At the r2SCAN level, Ti8C3N2 in R-3m shows an average volume per atom of 12 Å3/atom.
At the r2SCAN+rVV10 level, C2H8Cl3CuN in P-1 shows an average volume per atom of 11 Å3/atom.
At the r2SCAN level, Zr4Te5S in C2/m (+3% equibiaxial strain in (010)) shows an average volume per atom of 28 Å3/atom.
According to r2SCAN, MnPt7Ge2Bi2 in I4/mmm has an average volume per atom of 20 Å3/atom.
At the r2SCAN+U level, CrSnF4 in C2/c shows an average volume per atom of 14 Å3/atom.
According to HISS, CuScSe2 in R-3m has an average volume per atom of 25 Å3/atom.
At the r2SCAN level, Sn3As2Se3Te3 in C2/m shows an average volume per atom of 28 Å3/atom.
According to r2SCAN, AlGaIr2Co2Ti2 in P-4m2 has an average volume per atom of 13 Å3/atom.
At the HSE12 level, AgYbGe in P-62m shows an average volume per atom of 22 Å3/atom. As measured, it has a volume of 19.81 Å³/atom (diffraction).
At the r2SCAN+rVV10 level, Y2SiBr2 in P-3m1 shows an average volume per atom of 29 Å3/atom.
At the r2SCAN level, TaU3C4 in P2/c shows an average volume per atom of 14 Å3/atom.
At the PET-MAD (a learned potential that was trained on r2SCAN), at its own relaxed structure and not DFT's level, Cs2CO3 in P21/c shows an average volume per atom of 22 Å3/atom. In experiments on it, the volume is 21.21 Å³/atom (diffraction).
According to r2SCAN+rVV10, C22H14BrN3 in Cc has an average volume per atom of 10 Å3/atom.
At the r2SCAN level, GaMn6MgGe5 in Cm shows an average volume per atom of 15 Å3/atom.
At the r2SCAN level, Y2MgO4 in Cmc21 shows an average volume per atom of 12 Å3/atom.
According to r2SCANh, Sn8WO40S7 in C2 has an average volume per atom of 13 Å3/atom.
At the PET-OMat-S (machine-learned potential) level, IrFe4 in I4/m (+1.2% equibiaxial strain in (100)) shows an average volume per atom of 13 Å3/atom.
According to r2SCANh, W2Rb2O7 in P2_1/c has an average volume per atom of 15 Å3/atom.
At the rVV10 level, Sb8Se3 in R-3m shows an average volume per atom of 31 Å3/atom.
According to r2SCAN+rVV10, Bi5AuBa8 in I-4 has an average volume per atom of 42 Å3/atom.
At the GFN1-xTB (tight binding) level, PbSnSi6 in P-42m shows an average volume per atom of 25 Å3/atom.
At the r2SCAN+rVV10 level, Tl2HgNpCl8 in P2/m shows an average volume per atom of 32 Å3/atom.
According to r2SCAN, half-Heusler LiInSn in F-43m has an average volume per atom of 25 Å3/atom. Measurements on it find a volume of 24.80 Å³/atom (diffraction).
At the PBEsol level, Al2Au3Sr in P6/mmm shows an average volume per atom of 20 Å3/atom.